Calculated properties

rhombohedral Zn₃Ca₄Ge (R3̄m) by r2SCAN -> imaginary dielectric function ε2 (interband only) at 0.5 eV 52, imaginary dielectric function ε2 (interband only) at 0.75 eV 24, imaginary dielectric function ε2 (interband only) at 1 eV 12, imaginary dielectric function ε2 (interband only) at 1.25 eV 11, imaginary dielectric function ε2 (interband only) at 1.5 eV 16, imaginary dielectric function ε2 (interband only) at 2 eV 13
monoclinic TaS₄ (C2/c), electrons as charge carriers by r2SCAN with spin–orbit coupling (remark: The undoped crystal's own electrons and holes change the coefficient by 10 μV/K or more up to 10¹⁸ per cm³ at 600 K and up to 10¹⁹ at 900 K, and the second set's often at heavier doping and lower temperature too. Those values hang on the gap, and on giving electrons and holes the same relaxation time. r2SCAN usually makes a gap too narrow. HSE06 gives these bands a gap of 1.29 eV) -> thermoelectric power at 300 K and a carrier density of 1e+18 cm⁻³ -519 uV/K, thermoelectric power at 300 K and a carrier density of 1e+19 cm⁻³ -324 uV/K, thermoelectric power at 300 K and a carrier density of 1e+20 cm⁻³ -149 uV/K, thermoelectric power at 300 K and a carrier density of 1e+21 cm⁻³ -53 uV/K
V20PdSi4C7 (Cmm2), (201) surface by r2SCAN -> E_surf 2.67 J m⁻²
monoclinic Sn₂AgBaS₆ (C2/c) by r2SCAN+rVV10 -> ⟨V_Bader⟩(Ag) 18.1 Å^3, ⟨V_Bader⟩(Ba) 28.1 Å^3, ⟨V_Bader⟩(Sn) 16.8 Å^3, ⟨V_Bader⟩(S) 29.7 Å^3
orthorhombic strontium metavanadate (Pnma), electrons as charge carriers by HSE06 with spin–orbit coupling (remark: The electrons are so heavy that they may hop rather than move in bands, which the calculation assumes) -> thermoelectric power at 600 K and a carrier density of 1e+18 cm⁻³ -879 uV/K, thermoelectric power at 600 K and a carrier density of 1e+19 cm⁻³ -680 uV/K, thermoelectric power at 600 K and a carrier density of 1e+20 cm⁻³ -482 uV/K, thermoelectric power at 600 K and a carrier density of 1e+21 cm⁻³ -281 uV/K
AgInSe₂ (110) [I4̄2d] deposited on AlInAs₂ (112) [P4̄m2] [zincblende (110)], coincidence cell 2 by r2SCAN+rVV10 (remark: not checked against measurements) -> valence band lineup (film measured from the substrate) -0.24 eV, conduction band lineup (film measured from the substrate) -1.03 eV
orthorhombic TaCsB₂O₆ (Pmn2₁), point defect Si_B by r2SCAN with HSE06 band edges -> ZPL position for hole capture by a center of charge 0 3.20 eV, lattice reorganization energy λ (h⁺ capture, initial q = 0) 1.87 eV, average phonon energy for hole capture in charge state 0 62 meV, S (Huang–Rhys, lower bound) for h⁺ capture at q = 0 30.0, ΔEb (classical, nonradiative hole capture, q = 0) 0.24 eV, emission peak energy for radiative hole capture in charge state 0 1.33 eV
tetragonal digallium pentatelluride (I4/m), +1% uniaxial strain parallel to [100] by r2SCAN -> calculated min. direct gap 1.367 eV [measured: Ga2Te5 (I4/m): smallest direct gap 1.36 eV (film, optical absorption corrected for scattering)]
monoclinic MnPSe₄ (C2/m) by r2SCAN+rVV10 -> shear modulus 22.7 GPa, E 57.0 GPa, Poisson ratio (ν) 0.26, density 5.23 g cm⁻³, bulk modulus (K) 29.9 GPa, universal anisotropic index 6.6
orthorhombic GaInAl₂AsSb₃ (Amm2) by vdW-DF2 -> V/N 32.5 Å³/atom
orthorhombic PbZnCs₂ (Cmcm) by r2SCAN -> dNN(Zn–Pb) 2.65 Å, dNN(Cs–Zn) 3.87 Å
Na3Ca2UO6 (C2/m) by HSE06 -> largest magnitude of the magnetisation integrated over one U-centred atomic sphere 0.88 Bohr magnetons